First-principles data

Crystal & Space group & Case & Functional & Remark & Result & measured \\
\hline
(010) orthorhombic BaHOBr surface & Pnma, no. 62 & 10.8 Å thick & r2SCAN+rVV10 & - & calculated smallest direct gap 4.513 eV & - \\
MoPd2Si3 & Pmc21 & - & r²SCAN & - & resistivity times mean free path along worst axis 48.8 ×10⁻¹⁶ Ω m² & - \\
orthorhombic AuY₄CSb & Cmcm, no. 63 & - & r²SCAN & - & interband ε2 (3 eV) 9.6; interband ε2 (5 eV) 7.6 & - \\
cubic CoV₆Ge & Pm3̄, no. 200 & - & r²SCAN & - & quadrupole coupling size (Co) 11.6 MHz; highest NQR line (Co) 2.43 MHz; field gradient Vzz (Ge) 0.35 ×10²¹ V/m²; field gradient's asymmetry (Ge) 0.30; quadrupole coupling size (Ge) 1.66 MHz; highest NQR line (Ge) 0.274 MHz & - \\
rhombohedral Pd₄AgO₈ & R3̄m, no. 166 & - & r²SCAN & - & states at the Fermi level 0.18 per eV per atom & - \\
monoclinic Sn₃AsTe₂ & C2/c, no. 15 & - & r2SCAN+rVV10 & - & states at the Fermi level 0.47 per eV per atom & - \\
tetragonal CuZrSiP & P4/nmm, no. 129 & - & r²SCAN & - & quadrupole coupling size (Cu) 7.45 MHz; highest NQR line (Cu) 3.72 MHz; field gradient Vzz (Si) -5.05 ×10²¹ V/m²; field gradient's asymmetry (Si) 0.00; field gradient Vzz (P) 3.80 ×10²¹ V/m²; field gradient's asymmetry (P) 0.00 & - \\
Sc4C & P-3m1 & - & r²SCAN & the magnetic order is undecided & magnetic moment 0.3 μB/atom & - \\
orthorhombic Zr₃N₄ & - & - & r²SCAN & - & shear modulus 96.6 GPa; Young's modulus 250 GPa & Zr3N4 (Pnma): Young's modulus 171.5 GPa (film, mean of five paired hardness and modulus readings) \\
orthorhombic Pt₅Ti & Cmmm, no. 65 & - & r²SCAN & - & colour CIELAB (L*) 85; colour CIELAB (a*) 0.00; colour CIELAB (b*) 1; colour CIELAB (C*) 1 & - \\
monoclinic CuBiO₃ & P2₁/c, no. 14 & - & HSE & - & calculated least direct gap 2.14 eV; calculated band gap with spin-orbit coupling 1.73 eV; calculated least direct gap with spin-orbit coupling 2.09 eV & - \\
trigonal Ga₃Sr₃SbSi₂O₁₄ & P321, no. 150 & Al_Si center & r2SCAN with HSE06 band edges & - & zero phonon line (electron capture at charge 0) 4.04 eV; relaxation energy (electron capture at charge 0) 1.35 eV; mean phonon energy (electron capture at charge 0) 53 meV; lower bound on the Huang Rhys factor (electron capture at charge 0) 25.5; classical barrier to nonradiative capture (electron capture at charge 0) 1.34 eV; emission peak if radiative (electron capture at charge 0) 2.69 eV & - \\
SrYPt4 & F-43m & - & r²SCAN & - & mean Bader basin volume (Sr) 16.0 Å³; mean Bader basin volume (Y) 15.2 Å³; mean Bader basin volume (Pt) 21.0 Å³ & - \\
monoclinic CrLiP₂O₇ & C2, no. 5 & - & r2SCAN+U shifted to the HSE06 gap & - & refractive index at long wavelengths 1.72; electronic permittivity 2.97; refractive index at 589 nm 1.74; birefringence at long wavelengths 0.030; birefringence at 589 nm 0.031; Abbe number 53 & - \\
Sr2CeBiO6 & P21/c & - & r²SCAN & - & formation energy -2.7 eV/atom & - \\
SrYAuTe3 & P21/m & - & r2SCAN with spin–orbit coupling & The undoped crystal's own electrons and holes change the coefficient by 10 μV/K or more up to 10¹⁸ per cm³ at 600 K and up to 10¹⁹ at 900 K, and the second set's often at heavier doping and lower temperature too. Those values hang on the gap, and on giving electrons and holes the same relaxation time. r2SCAN usually makes a gap too narrow. HSE06 gives these bands a gap of 0.79 eV & undoped conductivity over relaxation time (third, 300 K) 2.9e-05 ×10¹⁸ per Ω m s; undoped conductivity over relaxation time (third, 600 K) 0.0085 ×10¹⁸ per Ω m s; undoped conductivity over relaxation time (third, 900 K) 0.068 ×10¹⁸ per Ω m s & - \\
Y3PdPt2 & Cmmm & - & r²SCAN & - & interband ε2 (3 eV) 4.8; interband ε2 (5 eV) 14 & - \\
monoclinic TlBS₃ & P2₁/c, no. 14 & - & r²SCAN & without LO-TO splitting & highest zone-center phonon 746 cm-1 & - \\
sellaite (MgF₂) & - & Li_Mg center & r2SCAN with HSE06 band edges & further charges may be stable & transition level above valence band (0/-1) 2.89 eV; transition level below conduction band (0/-1) 6.58 eV & - \\
orthorhombic Ga₅P₃Se₃ & Pmm2, no. 25 & V_Ga center, Wyckoff site 1a, x = 0, y = 0, z = 0 & r2SCAN with HSE06 band edges & further charges may be stable & emission width at 300 K (electron capture at charge +1) 0.39 eV & - \\
tetragonal GaScSr & P4/nmm, no. 129 & - & r²SCAN & - & plasma frequency 3.12 eV; rms Fermi velocity 4.91 ×10⁵ m/s; resistivity times mean free path 26.1 ×10⁻¹⁶ Ω m²; lowest plasma frequency 0.52 eV; highest plasma frequency 3.80 eV; resistivity times mean free path along best axis 17.6 ×10⁻¹⁶ Ω m² & - \\
langasite-type Zn₃La₃SbSi₂O₁₄ & - & - & r²SCAN & - & nearest neighbours (Si–O) 1.62 Å; nearest neighbours (Zn–O) 1.90 Å; nearest neighbours (Sb–O) 1.99 Å; nearest neighbours (La–O) 2.37 Å & - \\
CaPt3O6 & Cmmm & - & r2SCAN with spin–orbit coupling & The undoped crystal's own electrons and holes change the coefficient by 10 μV/K or more up to 10¹⁸ per cm³ at 300 K, up to 10²⁰ at 600 K and up to 10²⁰ at 900 K, and the second set's often at heavier doping and lower temperature too. Those values hang on the gap, and on giving electrons and holes the same relaxation time. r2SCAN usually makes a gap too narrow. HSE06 gives these bands a gap of 1.02 eV & undoped Seebeck coefficient (c, 300 K) 517 μV/K; undoped Seebeck coefficient (c, 600 K) 313 μV/K; undoped Seebeck coefficient (c, 900 K) 225 μV/K & - \\
chalcopyrite GaAgS₂ & - & conduction-band electrons & r2SCAN with spin–orbit coupling & - & Seebeck coefficient at 300 K (doping 1e+18 per cm³) -278 μV/K; Seebeck coefficient at 300 K (doping 1e+19 per cm³) -110 μV/K; Seebeck coefficient at 300 K (doping 1e+20 per cm³) -30 μV/K & - \\